At the r2SCAN+rVV10 level, Pt₃GeBi₅ (space group P31m) shows an energy above hull of 75 meV/atom, a cohesive energy of 4.13 eV/atom, a states at Fermi level of 0.40 per eV per atom, an unenhanced Sommerfeld coefficient of 8.46 mJ/(mol K²), a density of 12.72 g/cm³ and a formation energy with spin-orbit coupling of -0.156 eV/atom. In experiments on In4GeS4 (Pa-3), the volume is 24.75 Å³/atom (diffraction). According to r²SCAN, In₄GeS₄ (space group Pa3̄) has a volume at 300 K of 26.07 Å³/atom, a density at 300 K of 4.67 g/cm³, a static bulk modulus of 33 GPa, a bulk modulus at 0 K of 32 GPa, a bulk modulus at 300 K of 32 GPa and a heat capacity at constant pressure at 300 K of 208.8 J/(mol K).